First-principles data

Q: What does r²SCAN give for Ga3AlPAs3 in No. 25 (+1.5% uniaxial strain along [100])?
A: The volume is 22.3 Å³/atom.

Q: What does LDA give for CuTi2As3 in No. 115?
A: The volume is 15.3 Å³/atom.

Q: What does r²SCAN give for AgIn4Ga2 in No. 9?
A: The volume is 23.9 Å³/atom.

Task: estimate the r²SCAN result for AcPdTaO6 in No. 163.
Answer: volume 14.4 Å³/atom

Task: estimate the r2SCAN+rVV10 result for Sb3AsSeS2 in No. 8 (remark: doubtful: two programs disagree under rev-vdW-DF2).
Answer: volume 28.3 Å³/atom

Q: What does HSEsol give for Zn16Si17Sb31 in No. 5 (no spin)?
A: The volume is 26.6 Å³/atom.

Q: What does PET-OMAD-S (machine-learned potential) give for Ba2NF in No. 166 (at 2 GPa)?
A: The volume is 21.6 Å³/atom.

Task: estimate the SevenNet-l3i5 (machine-learned potential) result for RbTlO in No. 12.
Answer: volume 27.2 Å³/atom

Q: What does r2SCAN+U give for NiGeRuO5 in No. 2?
A: The volume is 9.9 Å³/atom.

Task: estimate the MS-PBEl result for LaZr2Ga2 in I4/mmm.
Answer: volume 23.6 Å³/atom

Task: estimate the r²SCAN result for K7PbBi2B15O30 in R32.
Answer: volume 14.3 Å³/atom
In the lab, it shows a volume of 13.91 Å³/atom (296 K, diffraction).

Q: What does r²SCAN give for K2RhOs3O12 in No. 166?
A: The volume is 14.2 Å³/atom.

Task: estimate the r²SCAN result for Sc2Co3Pd in No. 194.
Answer: volume 14.7 Å³/atom

Task: estimate the r²SCAN result for Ba2CrNpS6 in No. 12.
Answer: volume 24.2 Å³/atom

Q: What does r²SCAN give for NaZn(CO3)2 in R-3?
A: The volume is 10.6 Å³/atom.

Q: What does r²SCAN give for NbFe6Al5 in No. 71?
A: The volume is 12.8 Å³/atom.